## CuNi9V2 in P4/mmm
r²SCAN results
3d orbital population per V atom (occupied states): 3.9
vanadium 3d band centre (filled states only, Fermi level at zero): -2.89 eV
3d orbital population per Ni atom (occupied states): 8.8
nickel 3d band centre (filled states only, Fermi level at zero): -2.20 eV
3d orbital population per Cu atom (occupied states): 9.7
copper 3d band centre (filled states only, Fermi level at zero): -2.77 eV

## Pt4ZrHf2Sb4 in I-42m, Te substitutional on Sb (TeSb), 4c site (0, 0.5, 0), most favorable growth conditions for this defect
r²SCAN with HSE06 band edges results
remark: further charges may be stable
energy of defect formation with the Fermi level at the gap centre: 0.63 eV

## δ-Ni2Si(001) on a trirutile Bi2MgO6(101) substrate
r²SCAN+rVV10 results
remark: this method failed a lab check: work of separation
work of separation per unit area: 4.54 J m⁻²

## RhYSi2 in Cmcm
r²SCAN results
ε2 at 0.5 eV excluding the intraband (Drude) term: 42
ε2 at 0.75 eV excluding the intraband (Drude) term: 32
ε2 at 1 eV excluding the intraband (Drude) term: 24
ε2 at 1.25 eV excluding the intraband (Drude) term: 16
ε2 at 1.5 eV excluding the intraband (Drude) term: 13
ε2 at 2 eV excluding the intraband (Drude) term: 12

## In2YGeTe4 in P2/m
r²SCAN+rVV10 results
compression modulus: 43 GPa

## C24H12N2S2 in P-1
r²SCAN+rVV10 results
average volume of carbon atoms by Bader partitioning: 10.7 Å^3
average volume of hydrogen atoms by Bader partitioning: 6.5 Å^3
average volume of nitrogen atoms by Bader partitioning: 22.5 Å^3
average volume of sulfur atoms by Bader partitioning: 23.6 Å^3

## USi2 in I41/amd
RPBE results
formation energy: -0.35 eV/atom
experiment: formation enthalpy -131 kJ/mol, or -0.451 eV/atom (direct-reaction calorimetry)

## Rb2WBr2I4 in I4/mmm
r²SCAN results
remark: doubtful: a missing or small moment may come from starting with too little spin, or none
density of electronic states g(E) within roughly 0.2 eV on either side of the Fermi level: 1.125 states/eV per atom